- EuPd2Sb2 (P4/nmm, 10 atoms per cell, single crystal, 173 K, single-crystal X-ray diffraction): unit-cell volume (measured) 230.1 Å³
- C4H4F2NO2 (C2/m, Z = 4, 293 K, diffraction): unit-cell volume (measured) 486.6 Å³
- TlNi2Se2 (I4/mmm, 10 atoms per cell, diffraction): unit-cell volume (measured) 200.4 Å³
- CoF3 (R-3c, hexagonal axes, 24 atoms per cell, 295 K, time-of-flight neutron powder diffraction): unit-cell volume (measured) 290.3 Å³
- NaGdRe4H8O20 (P-4n2, Z = 2, diffraction): unit-cell volume (measured) 892.6 Å³
- H6C6IN (P32, 42 atoms per cell, 100 K, diffraction): unit-cell volume (measured) 500.8 Å³
- MgAgAs (C1 type (fluorite-like), F-43m, 12 atoms per cell): unit-cell volume (measured) 243 Å³
- FeCo2O4 (spinel, Fd-3m, Z = 8): unit-cell volume (measured) 551.4 Å³
- Cu3H2C2I2N3 (P2/c, 48 atoms per cell, 90 K, diffraction): unit-cell volume (measured) 826.9 Å³
- C6H15O4N2Br (P21, 56 atoms per cell, 299 K, diffraction): unit-cell volume (measured) 551.1 Å³
- GdN (Fm-3m, Z = 4, 298 K): unit-cell volume (measured) 124 Å³
- C5H6N4BrCl (C2/c, Z = 8, 120 K, diffraction): unit-cell volume (measured) 1520 Å³
- UMo5O16 (P2, 22 atoms per cell, 293 K, diffraction): unit-cell volume (measured) 294 Å³
- Mg2Nd (Cu2Mg type, Fd-3m, 24 atoms per cell): unit-cell volume (measured) 651.9 Å³
- SnBi6Te10 (R-3m, hexagonal axes, Z = 3, 300 K, powder XRD): unit-cell volume (measured) 1707 Å³
- YB4 (tetragonal D1e, P4/mbm, Z = 4): unit-cell volume (measured) 201.6 Å³
- CaIr2P2 (P3221, 15 atoms per cell, diffraction): unit-cell volume (measured) 266 Å³
- CsCrBr3 (P63mc, 10 atoms per cell, diffraction): unit-cell volume (measured) 324.4 Å³